First-principles data

1. Zr$_3$Al$_5$ (space group I4/mmm): DFT-r2SCAN real part of the dielectric function at 633 nm 2.2, imaginary part of the dielectric function at 633 nm 28
2. Mg$_3$TaPt$_{12}$ (space group P4/mmm): DFT-r2SCAN ΔH$_f$ -0.7 eV atom⁻¹
3. NbRh (space group P4/mmm): DFT-r2SCAN (remark: without LO-TO splitting) ω$_{max}$(Γ) 219 cm-1
4. Ca2Zn4AlGe3 (space group P-4m2): DFT-r2SCAN ΔH$_f$ -0.4 eV atom⁻¹
5. Sr₃ZnIrO₆ (space group C2/c, #15): PBEsol+U ε$_s$ 17
6. CsCl-type cesium bromide (space group Pm$\bar{3}$m): vdW-DF2 bulk elastic modulus 15 GPa [experimental value: bulk modulus = 15.7 GPa (B2 (CsCl-type))]
7. Si (silicon): revPBE+D3 (remark: D3 may have made this false) cell volume per atom 20 Å³ per atom [experimental value: volume = 20.02 Å³/atom (diffraction)]
8. IrAg$_2$Zn$_5$ (space group I4/mmm), 193Ir Mössbauer effect: DFT-r2SCAN δ$_{IS}$ (Ir, rel. to Ir metal) -0.56 mm/s
9. LaAgAsF, thin (100)-oriented layer, thickness t ≈ 8 Å (ordered-cell indices), Cl substitution at the outermost F sites: DFT-PBEsol average DOS within approximately ±0.2 eV of the Fermi level 0.272 states/eV per atom
10. Mg$_2$Ti$_3$O$_8$ (space group P6$_3$mc), hole-type charge carriers: r2SCAN + SOC (remark: The holes are so heavy that they may hop rather than move in bands, which the calculation assumes) Seebeck coefficient S at T = 900 K and doping concentration 1e+18 cm⁻³ 900 μV/K, Seebeck coefficient S at T = 900 K and doping concentration 1e+19 cm⁻³ 702 μV/K, Seebeck coefficient S at T = 900 K and doping concentration 1e+20 cm⁻³ 503 μV/K, Seebeck coefficient S at T = 900 K and doping concentration 1e+21 cm⁻³ 304 μV/K
11. I$_2$O$_5$ (diiodine pentoxide) (space group P2$_1$/c): DFT-r2SCAN bulk elastic modulus 25 GPa
12. Y$_2$Ru$_3$CoSi$_4$ (space group P$\bar{4}$m2), $\mathrm{Co_{Ru}}$[0] center (site 3 of 3), 30-atom supercell, referenced to the pure elements: DFT-HSE06 (remark: doubtful: it includes the strain energy of another functional's geometry) ΔE$_f$ 0.8 eV
13. FeCl$_2$ (iron(II) chloride), 2D form, bilayer, 0° twist, Cl atop Cl: rev-vdW-DF2 work function φ 5.7 eV
14. CaLaMgAl$_2$Si$_3$O$_{12}$(OH) (space group P2$_1$/m): DFT-r2SCAN (remark: without LO-TO splitting) ω$_{max}$(Γ) 3315 cm-1
15. InSbS (space group Cm), hole-type charge carriers: HSE06 + SOC Seebeck coefficient S at T = 600 K and doping concentration 1e+18 cm⁻³ 579 μV/K, Seebeck coefficient S at T = 600 K and doping concentration 1e+19 cm⁻³ 381 μV/K, Seebeck coefficient S at T = 600 K and doping concentration 1e+20 cm⁻³ 188 μV/K, Seebeck coefficient S at T = 600 K and doping concentration 1e+21 cm⁻³ 58 μV/K
16. YNi3Si2 (space group P6/mmm): DFT-r2SCAN modulus of rigidity 84.2 GPa, Young's modulus 216 GPa, Poisson's ratio ν 0.28, mass per unit volume 6.48 g/cm3, bulk modulus (K) 163 GPa
17. Hf$_4$CTe$_5$ (space group C2/m): DFT-r2SCAN Hf 5d orbital occupancy per atom 2.9, C 2p orbital occupancy per atom 3.4, centre of gravity of the occupied C 2p states with respect to the Fermi energy -3.63 eV, Te 5s orbital occupancy per atom 1.8, centre of gravity of the occupied Te 5s states with respect to the Fermi energy -11.21 eV, Te 5p orbital occupancy per atom 4.3
18. NiSeO$_4$ (nickel selenate) (space group Cmcm): r2SCAN+U shifted to the HSE06 gap refractive index n$_a$ at 589 nm 1.88, refractive index at 589 nm for light polarized along b 1.89, refractive index at 589 nm for light polarized along c 1.92
19. stannite Cu2CdSnSe4 (space group I-42m), Cd on Cu's site, in the growth that favours it most: r2SCAN with HSE06 band edges (remark: further charges may be stable) E$_f$(q = +1, E$_F$ = E$_{VBM}$) -0.18 eV, E$_f$(q = 0, E$_F$ = E$_{VBM}$) 0.42 eV
20. HfCuGa$_5$ (space group P4/mmm): DFT-r2SCAN Ga 4p orbital occupancy per atom 2.1, centre of gravity of the occupied Ga 4p states with respect to the Fermi energy -4.40 eV
21. Ba$_5$Sn$_3$ (space group I4/mcm): DFT-r2SCAN cell volume per atom 44 Å³ per atom [experimental value: volume = 42.66 Å³/atom (diffraction)]
22. V$_{12}$CoSi$_3$ (space group Pmmm): DFT-r2SCAN interband ε$_2$ at 3 eV 20, interband ε$_2$ at 5 eV 10
23. SrMg$_2$P$_2$O$_8$ (space group R3m): r2SCAN-L (remark: doubtful) orientationally averaged effective hole mass (harmonic average) 4.447 m_e
24. V$_3$PdCu (space group I4mm), biaxially strained by +3% in the (001) plane: DFT-r2SCAN average DOS within approximately ±0.2 eV of the Fermi level 0.803 states/eV per atom, strain energy 17.14 meV per atom, mean in-plane normal stress in the tension-positive convention 6.990 GPa